{"formula": "MgPb2SnTe4", "sg": "P2/m", "xc": "HSE06", "computed minimum direct band gap [eV]": 0.718, "harmonic mean of the directional hole effective masses [m_0]": 0.072}
{"formula": "Ba2CdAsP", "sg": "Cmc21", "xc": "r²SCAN + SOC", "hole-band spin splitting [meV]": 0.00, "α (VB spin splitting) [eV Å]": 0.08, "conduction-band spin splitting [meV]": 0.00, "spin-splitting coefficient α for conduction electrons [eV Å]": 0.10}
{"formula": "MgIrCuGa", "sg": "F-43m", "xc": "r2SCAN", "mean Bader basin volume V_Bader of Mg [Å³]": 4.9, "mean Bader basin volume V_Bader of Ir [Å³]": 24.4, "mean Bader basin volume V_Bader of Cu [Å³]": 13.9, "mean Bader basin volume V_Bader of Ga [Å³]": 12.8}
{"formula": "gold(III) phosphate", "sg": "C2/c", "case": "electrons in the conduction band", "xc": "r²SCAN + SOC", "remark": "The electrons are so heavy that they may hop rather than move in bands, which the calculation assumes", "Seebeck coefficient at 900 K and a carrier concentration of 1e+18 cm⁻³ [μV K⁻¹]": -823, "Seebeck coefficient at 900 K and a carrier concentration of 1e+19 cm⁻³ [μV K⁻¹]": -624, "Seebeck coefficient at 900 K and a carrier concentration of 1e+20 cm⁻³ [μV K⁻¹]": -426, "Seebeck coefficient at 900 K and a carrier concentration of 1e+21 cm⁻³ [μV K⁻¹]": -227}
{"formula": "CuNb3O8", "sg": "P21/c", "case": "vacancy on the oxygen sublattice (V(O)), 4e site at (0.15, 0.07, 0.45), most favorable growth conditions for the defect", "xc": "r²SCAN with HSE06 band edges", "remark": "further charges may be stable", "formation energy with the Fermi level at midgap [eV]": 3.55}
{"formula": "AGSe", "sg": "P-4m2", "case": "+0.8% uniaxial strain parallel to [110]", "xc": "r2SCAN", "wavenumber of the lowest-lying optical phonon at the Brillouin zone centre (negative if imaginary) [cm⁻¹]": 39.76, "isotropic average of the lattice thermal conductivity tensor at room temperature [W m⁻¹ K⁻¹]": 1.579, "lattice thermal conductivity perpendicular to the c axis at room temperature [W m⁻¹ K⁻¹]": 1.849, "lattice thermal conductivity κ_L along c at room temperature [W m⁻¹ K⁻¹]": 1.039, "orientation-averaged phonon thermal conductivity at room temperature for isotopically pure material [W m⁻¹ K⁻¹]": 1.589, "measured": "unstrained AgGaSe2 (I-42d): thermal conductivity = 1.1 W/(m K) (single crystal, in the basal plane), thermal conductivity = 1 W/(m K) (single crystal, along c); unstrained AgGaSe2 (I-42d): thermal conductivity = 1.1 W/(m K) (295 K, earlier value)"}
{"formula": "SmPd2Pb", "sg": "P63/mmc", "case": "(11-21) surface", "xc": "r2SCAN", "surface energy per unit area [J/m^2]": 1.12}
{"formula": "Sr2ZnP2", "sg": "Ibam", "case": "oxygen-on-phosphorus substitution (O(P)), growth conditions giving the lowest defect formation energy", "xc": "r²SCAN+rVV10 with HSE06 band edges", "formation energy E_f of the defect with charge +1 for a Fermi level at the top of the valence band [eV]": 1.16}
{"formula": "I4/mmm Y2BiO2(001) on P-3m1 Ce2N2Se(01-11)", "xc": "r²SCAN+rVV10", "remark": "this method failed a lab check: work of separation", "interface separation energy [J/m^2]": 1.96}
{"formula": "NaAgReCl6", "sg": "P-31c", "xc": "r²SCAN+rVV10", "Re spin moment magnitude (with SOC) [μB]": 1.76}
{"formula": "CoRh2Se2", "sg": "Ibam", "xc": "r2SCAN", "total magnetic moment per atom [μ_B/atom]": 0.00}
{"formula": "ErRh4B4", "sg": "P42/nmc", "xc": "r2SCAN", "maximum ρλ over the transport axes [×10⁻¹⁶ Ω m²]": 16.0}
{"formula": "C18H8N2", "sg": "P21/c", "xc": "r²SCAN+rVV10", "bulk modulus K [GPa]": 11}
{"formula": "Fe2CoPt3", "sg": "P2/m", "xc": "HISS", "computed bandgap [eV]": 0.00}
{"formula": "Ba2CaSe3", "sg": "P-3m1", "xc": "r²SCAN+rVV10 and r²SCAN", "Fröhlich coupling constant α for electrons": 1.84, "e⁻ polaron binding energy [meV]": 47, "polaron mass for electrons [m_0]": 0.61, "valence-band Fröhlich constant": 2.11, "polaron binding energy E_p (holes) [meV]": 54, "h⁺ polaron eff. mass [m_0]": 0.87}
{"formula": "Sr2Au4In2Ga", "sg": "I4/mmm", "xc": "r2SCAN", "imaginary part of the dielectric constant due to interband transitions at 3 eV": 10, "imaginary part of the dielectric constant due to interband transitions at 5 eV": 4.2}